Computed values

Within r²SCAN+rVV10, K2Cu2UTe4 (space group C2/m) is found to have a mean atoms-in-molecules (AIM) basin volume for K of 22.1 Å^3, a mean atoms-in-molecules (AIM) basin volume for Cu of 15.9 Å^3, a mean atoms-in-molecules (AIM) basin volume for U of 22.3 Å^3 and a mean atoms-in-molecules (AIM) basin volume for Te of 42.3 Å^3.
Nb₂CuTe₄ (space group Pm) was studied in DFT-r2SCAN, where its reflectance trough wavelength equals 720 nm and its reflectivity at the dip wavelength equals 34 %.
Within DFT-r2SCAN, RhMgCa (space group Pnma) is found to have a resistivity × MFP, worst axis of 23.7 ×10⁻¹⁶ Ω m².
Within DFT-r2SCAN, LuZn3WN5 (space group Ima2) is found to have a ΔE_f of -0.68 eV/atom.
Within DFT-r2SCAN, B2 rubidium fluoride is found to have a per-axis rms displacement of Rb atoms from equilibrium at 298 K of 0.145 Å and a per-axis rms displacement of F atoms from equilibrium at 298 K of 0.142 Å.
Within r²SCAN+rVV10, CuIn2Se4 (space group C2/m) is found to have an interband imaginary permittivity ε″ at 0.5 eV of 6.0, an interband imaginary permittivity ε″ at 0.75 eV of 6.8, an interband imaginary permittivity ε″ at 1 eV of 8.8, an interband imaginary permittivity ε″ at 1.25 eV of 6.2, an interband imaginary permittivity ε″ at 1.5 eV of 5.8 and an interband imaginary permittivity ε″ at 2 eV of 4.0.
Within r²SCAN+rVV10, Rb₂Se₃ (space group Cmc2₁) is found to have a shear modulus of 10.0 GPa, a modulus of elasticity in tension of 25.3 GPa, a Poisson's ratio of 0.26, a theoretical density of 4.10 g cm⁻³, a hydrostatic bulk modulus of 17.4 GPa and an A^U of 0.22.
Within DFT-r2SCAN, NbRhO₄ (space group I4₁md) (remark: signs depend on the cell's orientation) is found to have an ionic contribution to the electro-optic coefficient r51 of -11.1 pm/V, an ionic contribution to the electro-optic coefficient r33 of -3.94 pm/V and an ionic contribution to the electro-optic coefficient r13 of 0.26 pm/V.
Within DFT-r2SCAN, Sn₂IrNi (space group P3̄m1) is found to have a net magnetization of 0.00 μ_B/atom.
Within r²SCAN with HSE06 band edges, TiSi on Si(110), with segregated As (remark: this method failed its lab check) is found to have an E_c − E_F at the interface of 0.42 eV and an E_F − E_v at the interface of 0.70 eV.
thulium nitride (space group Fm3̄m) was studied in DFT-r2SCAN, where its phonon free energy F_ph(50 K) equals 53 meV per atom, its phonon free energy F_ph(100 K) equals 51 meV per atom, its phonon free energy F_ph(200 K) equals 39 meV per atom, its phonon free energy F_ph(298 K) equals 19 meV per atom, its phonon free energy F_ph(600 K) equals -83 meV per atom and its phonon free energy F_ph(1000 K) equals -275 meV per atom.
Phosphorus on the indium site (P(In)) in GaIn₇P₈ (space group F4̄3m) (site 4a at 0 0 0, in the growth that favours it most) was studied in r²SCAN+rVV10 with HSE06 band edges (remark: further charges may be stable), where its formation energy (E_F = E_g/2) equals 1.19 eV.
W5B2C3 (space group P-6m2) was studied in DFT-r2SCAN, where its atomic volume equals 10.8 Å³ per atom.
Within DFT-HSE06, a chlorine–chlorine defect pair (Cl(O)–Cl(O)) in α-alumina (remark: the host may rearrange around Cl_O(-1)) is found to have an E_b (> 0 is attractive) for n-type limit, E_F = E_c of 0.90 eV.
Within DFT-PBEsol, Ge₅S₄Te (space group R3̄m) is found to have a ΔE_f of -0.23 eV/atom.
Within AM05, Tl₂TeI₆ (space group P2₁/c) is found to have a calculated minimum direct band gap of 1.80 eV. In experiments on it, the optical gap is 1.47 eV (optical).
CaV4O4(PO4)4 (space group P-1) was studied in r²SCAN+U shifted to the HSE06 gap, where its calculated absorption onset relative to the band gap equals 0.15 eV, its threshold energy for direct absorption of 10 per micrometer equals 1.70 eV and its ideal PCE at 0.5 μm absorber thickness (direct transitions only) equals 25.8 %.
Ra₃SiO₅ (space group I4/mcm) was studied in DFT-r2SCAN, where its theoretical density equals 8.01 g cm⁻³, its ΔE vs. competing phases equals -3 meV per atom and its atomisation energy per atom equals 5.61 eV/atom.
amorphous Ta₂O₅–Bi₂O₃–HfO₂–TiO₂ (35.1 mol% Ta₂O₅, 14.2 mol% Bi₂O₃, 26.9 mol% HfO₂, 23.9 mol% TiO₂) was studied in r²SCAN+rVV10 (remark: a learned potential made the glass; this method failed its lab check; its conductivities tend to be low), where its vibrational thermal conductivity at 100 K in the Allen–Feldman model equals 0.343 W/(m·K), its vibrational thermal conductivity at 150 K in the Allen–Feldman model equals 0.468 W/(m·K), its vibrational thermal conductivity at 200 K in the Allen–Feldman model equals 0.562 W/(m·K), its vibrational thermal conductivity at 250 K in the Allen–Feldman model equals 0.633 W/(m·K), its vibrational thermal conductivity at 400 K in the Allen–Feldman model equals 0.752 W/(m·K) and its vibrational thermal conductivity at 500 K in the Allen–Feldman model equals 0.791 W/(m·K).
Within r²SCAN+U+rVV10, InCrCl6 (space group C2) (at 600 K) is found to have a phononic part of the thermal conductivity for heat flow along the crystallographic a axis of 2.1 W/(m·K), a lattice thermal conductivity κ_l in the b direction of 2.0 W/(m·K) and a κ_ph ∥ c of 0.67 W/(m·K).
Ni₂SrS₄ (space group P2₁/m) was studied in DFT-r2SCAN, where its E_hull equals 86 meV per atom, its atomisation energy per atom equals 4.23 eV/atom and its theoretical density equals 4.12 g cm⁻³.
Aurivillius-phase calcium bismuth titanate (space group Cmc2₁) was studied in DFT-r2SCAN, where its electric field gradient V_zz at Ca equals -1.38 ×10²¹ V/m², its EFG asymmetry parameter η at the Ca site equals 0.63, its magnitude of C_Q(Ca) equals 1.36 MHz and its highest Ca NQR frequency equals 0.279 MHz.
Within DFT-r2SCAN, the (100) surface of ZrNbGa (space group I4/mmm) (5.7 Å film) is found to have a DOS within ~0.2 eV of E_F of 1.191 states/eV per atom.
Within DFT-r2SCAN, LaScNi2Si2 (space group P-3m1) is found to have a d_NN(Ni–Si) of 2.40 Å, a d_NN(Sc–Ni) of 2.69 Å and a d_NN(La–Si) of 3.20 Å.
Within vdW-DF-cx, orthoferrite SmFeO3 (space group Pnma) (remark: 4f moments left out) is found to have a Fe spin moment of 3.50 Bohr magnetons. Experimentally, it has an ordered moment of 3.692 μB (single crystal, for Fe, single-crystal neutron diffraction at 300 K).
Within DFT-r2SCAN, Sn₆ScPu (space group P4/mmm) is found to have a net magnetization of 0.00 μ_B/atom.
IrCrTa₂ (space group P4/mmm) was studied in DFT (LDA), where its DOS within ~0.2 eV of E_F equals 0.648 states/eV per atom and its mean magnitude of the group velocity on the Fermi surface equals 3.980 10⁵ m/s.
molybdenum trioxide (space group P6₃/m) (at 600 K) was studied in DFT-r2SCAN, where its κ_lat equals 2.2 W/(m·K), its isotopically pure lattice thermal conductivity equals 2.2 W/(m·K), its lattice thermal conductivity of a polycrystal with 100 nm grains equals 1.9 W/(m·K), its thermal diffusivity due to phonons equals 0.90 mm²/s, its volumetric specific heat at constant volume equals 2.41 MJ/(m³ K) and its anharmonic phonon linewidth as a percentage of phonon frequency (weighted by heat capacity) equals 5.4.
Holes in C16H12Ag2N8 (space group P-1) was studied in HSE06 + spin-orbit coupling, where its thermopower S with 1e+18 carriers/cm³ at room temperature equals 590 μV/K, its thermopower S with 1e+19 carriers/cm³ at room temperature equals 393 μV/K, its thermopower S with 1e+20 carriers/cm³ at room temperature equals 206 μV/K and its thermopower S with 1e+21 carriers/cm³ at room temperature equals 64 μV/K.
TcOs (space group P-6m2) was studied in DFT-r2SCAN, where its average interband dielectric loss factor ε″ over the 800–2500 nm band equals 35.
Within r²SCAN+rVV10, MnCsS₃ (space group P1̄) is found to have a site-projected magnetic moment of Mn of 3.03 Bohr magnetons.
Zr₄ZnN₂S (space group P6̄m2) was studied in DFT-r2SCAN, where its bare plasma frequency ω_pl equals 2.90 eV, its square root of the mean-square Fermi velocity equals 4.09 ×10⁵ m/s, its resistivity–mean free path product (ρλ) equals 25.9 ×10⁻¹⁶ Ω m², its minimum plasma frequency equals 2.63 eV, its largest principal plasma frequency equals 3.03 eV and its product of bulk resistivity and mean free path (ρ_0λ) along the optimal axis equals 23.7 ×10⁻¹⁶ Ω m².